The electron affinity of niobium (Nb) is 0.92 eV.

For molybdenum (Mo), the electron affinity is 0.75 eV.

The electron affinity of ruthenium (Ru) is 1.05 eV.

What is the electron affinity of rhodium (Rh)? It is 1.14 eV.

The electron affinity of the palladium (Pd) atom is 0.56 eV.

Silver (Ag)'s electron affinity is 1.30 eV.

Cadmium (Cd) has no positive electron affinity: its atomic anion is unbound.

The electron affinity of indium (In) is 0.38 eV.

The electron affinity of tin (Sn) is 1.11 eV.

What is the electron affinity of antimony (Sb)? It is 1.05 eV.